{"formula": "wolframite-type MgMoO4", "xc": "r2SCANh", "remark": "without LO-TO splitting", "top zone-centre optical mode [cm⁻¹]": 924}
{"formula": "C4H10F4GeS2", "sg": "No. 14", "xc": "r2SCAN+D3(BJ)", "remark": "without LO-TO splitting", "top zone-centre optical mode [cm⁻¹]": 3190}
{"formula": "TaAu5 intermetallic", "sg": "No. 12", "xc": "HSE06 hybrid DFT", "remark": "without LO-TO splitting", "top zone-centre optical mode [cm⁻¹]": 156}
{"formula": "molybdenum mercury indium fluoride (MoHgInF6)", "sg": "No. 149", "xc": "DFT (PBEsol)", "remark": "without LO-TO splitting", "top zone-centre optical mode [cm⁻¹]": 614}
{"formula": "Hf6PtAl2 intermetallic", "sg": "No. 189", "case": "at 6 GPa", "xc": "r2SCAN meta-GGA", "remark": "without LO-TO splitting", "top zone-centre optical mode [cm⁻¹]": 340}
{"formula": "CdMg3Te4", "sg": "Pmm2", "xc": "r2SCAN meta-GGA", "remark": "without LO-TO splitting", "top zone-centre optical mode [cm⁻¹]": 275}
{"formula": "C3 N2 Zr6", "sg": "No. 12", "xc": "r2SCAN meta-GGA", "remark": "without LO-TO splitting", "top zone-centre optical mode [cm⁻¹]": 636}
{"formula": "calcite CaCO3", "xc": "r2SCAN meta-GGA", "remark": "without LO-TO splitting", "top zone-centre optical mode [cm⁻¹]": 1443, "experiment": "CaCO3 (calcite, R-3c): highest zone-centre phonon = 1440 cm⁻¹ (powder, film, micro-Raman)"}
{"formula": "Bi1 Br1 Ca4 Te2", "sg": "No. 139", "xc": "r2SCAN+D4", "remark": "without LO-TO splitting", "top zone-centre optical mode [cm⁻¹]": 183}
{"formula": "titanium selenide (Ti2Se3)", "sg": "No. 167", "case": "+1% biaxial strain in the (0001) plane, other dimensions held", "xc": "MACE-MPA-0 (machine-learned potential)", "remark": "without LO-TO splitting", "top zone-centre optical mode [cm⁻¹]": 199}
{"formula": "CaPd7 intermetallic", "sg": "No. 225", "xc": "HSE06 hybrid DFT", "remark": "without LO-TO splitting", "top zone-centre optical mode [cm⁻¹]": 252}
{"formula": "ordered Ga0.5Al1.5AsBi", "sg": "No. 156", "case": "on the lattice of GaAl3As2Sb2", "xc": "HSE06 hybrid DFT", "remark": "without LO-TO splitting", "top zone-centre optical mode [cm⁻¹]": 382}